DFT results

VMo4 (R-3m) by SevenNet-0 (machine-learned potential) → bulk modulus 249 GPa
Ni4ZnO5 (#12) by r2SCAN+U → bulk modulus 209 GPa
ScCrPd4Ga2 (P4/mmm) by r2SCAN → bulk modulus 147 GPa
VUSe3 (#62) by r2SCAN → bulk modulus 74 GPa
Mg3HgIr2Cu6 (R3m) by PET-MAD-S 1.6 (machine-learned potential) → bulk modulus 119 GPa
SrFe2As2 (I4/mmm) by r2SCAN → bulk modulus 61 GPa; vs measured: bulk modulus 63.63 GPa (powder, 295 K, synchrotron X-ray diffraction in helium)
AgAlGeSe4 (I-4) by r2SCAN+rVV10 → bulk modulus 37 GPa
Ti5ScN3 (#12) by r2SCAN → bulk modulus 199 GPa